Computed values

We ran r²SCAN on MgAu8Ga2 in P-1 and found that its ħω_p is 5.66 eV, its rms Fermi velocity ⟨v_F²⟩^(1/2) is 9.96 ×10⁵ m/s, its ρ_0 × λ is 16.1 ×10⁻¹⁶ Ω m², its minimum plasma energy ħω_p is 5.25 eV, its largest principal value of ω_p is 5.93 eV and its figure of merit ρλ along the optimal transport axis is 14.8 ×10⁻¹⁶ Ω m².
When Ca2Mg3Pd2 in C2/m (-1% biaxial strain in the (001) plane) is calculated with PET-OMat-S (machine-learned potential), the lowest zone-centre optic mode frequency (negative when imaginary) is 73.95 cm^-1.
We ran HSE on Cu3InTiSe4 in P-43m and found that its D_calc is 4.962 g cm⁻³, its mean NN distance is 2.485 Å, its lattice parameter along the a axis is 6.073 Å and its average distance between Cu and its 4 nearest neighbours is 2.553 Å.
When Rh2Ir3Pt3 in C222 is calculated with HSE, the calculated band gap is 0.00 eV.
When L12 Cu3Ag is calculated with linear response in r2SCAN, the λ_ep (r2SCAN, with any SOC correction) is 0.16.
When AgAl4 in R-3m (keeping the CoAl4 lattice) is calculated with r²SCAN, the lowest zone-centre optic mode frequency (negative when imaginary) is 92.19 cm^-1.
When a gold monovacancy (VAu) in AgAuTeSe3 in P21/m is calculated with HSE, the E(+1/0) - E_VBM is 0.20 eV and the E_CBM - E(+1/0) is 0.02 eV.
When CsBa2Br5 in P21/c is calculated with r2SCAN+rVV10, the heat of formation is -2.44 eV/atom.
We ran r²SCAN on Hf4GaAlN2 in P-6m2 (remark: metallic, and in good metals electrons carry most of the heat) and found that its κ_e (Wiedemann–Franz, 300 K) is 31 W m-1 K-1, its B/G is 1.47, its longitudinal elastic wave velocity (v_l) is 5.36 km s⁻¹, its shear-wave speed c_s is 3.20 km s⁻¹, its Debye-averaged speed of sound is 3.54 km s⁻¹, its Θ_D is 423 K and its κ_ph,min is 1.1 W m-1 K-1.
When Ba3PtGe3 in C2/m is calculated with r²SCAN, the ħω_p is 2.22 eV, the rms Fermi velocity ⟨v_F²⟩^(1/2) is 3.90 ×10⁵ m/s, the ρ_0 × λ is 41.7 ×10⁻¹⁶ Ω m², the minimum plasma energy ħω_p is 1.15 eV, the largest principal value of ω_p is 2.79 eV and the figure of merit ρλ along the optimal transport axis is 25.8 ×10⁻¹⁶ Ω m².
Measurements on unstrained CoSi2 (Fm-3m) find a volume of 12.87 Å³/atom (diffraction). When CaF2-type CoSi2 ((111)-plane biaxial strain: -1%) is calculated with GGA-PBEsol, the volume per atom is 12.3 Å³ per atom.
When Ag2ICl6 in C2/c is calculated with r2SCAN+rVV10, the D(E_F) is 0.36 per eV per atom.
When Na2Ag2TiS4 in I-42m is calculated with r2SCAN+rVV10, the m_e* is 4.30 mₑ.
We ran r²SCAN on Mo5Ge3C in P63/mcm and found that its one-dimensional r.m.s. amplitude of vibration of molybdenum atoms at 0 K is 0.033 Å, its one-dimensional r.m.s. amplitude of vibration of germanium atoms at 0 K is 0.037 Å and its one-dimensional r.m.s. amplitude of vibration of carbon atoms at 0 K is 0.053 Å.
We ran r2SCAN+rVV10 on Ag2AlTe3 in Cc and found that its phonon cut-off frequency ν_max is 316 cm^-1, its phonon band center is 127 cm^-1, its Debye temperature from the mean phonon frequency is 243 K, its maximum phonon gap is 118 cm^-1, its vibrational zero-point energy is 23.6 meV per atom and its specific heat capacity at constant volume c_V (T = 298 K) is 0.229 J/(g K).
We ran r2SCAN+U shifted to the HSE06 gap on Nb2MoO6 in C2/m and found that its 589 nm refractive index along an indicatrix axis inclined at 3° to b is 2.22, its refractive index at 22° from [001] at a wavelength of 589 nm is 2.68 and its refractive index at 589 nm in a direction 36° from the a axis is 3.12.
When VCu8 in I4/mmm (+3% uniaxial strain along [001]) is calculated with GGA-PBEsol (remark: not the ground state), the N(E) within ~0.2 eV of E_F is 0.703 states/eV per atom, the spin polarisation in the vicinity of the Fermi level is 36.85 %, the largest single-site spin moment (m_max) is 1.676 μB, the elastic strain energy is 2.065 meV per atom and the uniaxial stress (tension positive) is 2.330 GPa.
We ran r²SCAN on B19 TiPd in Pmma and found that its ħω_p is 3.83 eV, its rms Fermi velocity ⟨v_F²⟩^(1/2) is 3.12 ×10⁵ m/s, its ρ_0 × λ is 11.5 ×10⁻¹⁶ Ω m², its minimum plasma energy ħω_p is 3.70 eV, its largest principal value of ω_p is 3.94 eV and its figure of merit ρλ along the optimal transport axis is 10.3 ×10⁻¹⁶ Ω m².
When ScTi2N2 in R-3m is calculated with r²SCAN, the magnetic moment per atom is 0.00 μB/atom.
When the (111) surface of TiFe4Sn in F-43m (ending in half a plane of Sn over Fe) is calculated with r²SCAN, the electron work function is 4.17 eV.
When ScCoSiC in Pmc21 is calculated with GGA-PBEsol, the heat of formation is -0.19 eV/atom.
We ran r2SCAN+rVV10 with HSE06 band edges on the SrBi2O4(100)/SrTa2O6(001) heterojunction and found that its barrier height for holes going from SrBi2O4 to SrTa2O6 is 0.438 eV and its barrier height for electrons going from SrTa2O6 to SrBi2O4 is -0.832 eV.
We ran r²SCAN on Bi2OS2 in Cmc21 and found that its electronic contribution to the dielectric constant is 9.94, its lattice contribution to the permittivity ε_latt is 55.1, its refractive index is 3.15, its birefringence Δn is 0.443, its below-gap reflectance is 0.269 and its optical polarizability is 20.3 Å³ per formula unit.
We ran r²SCAN on WB4 in P63/mmc and found that its Bader partial charge averaged over W sites is 1.01 e and its Bader partial charge averaged over B sites is -0.25 e.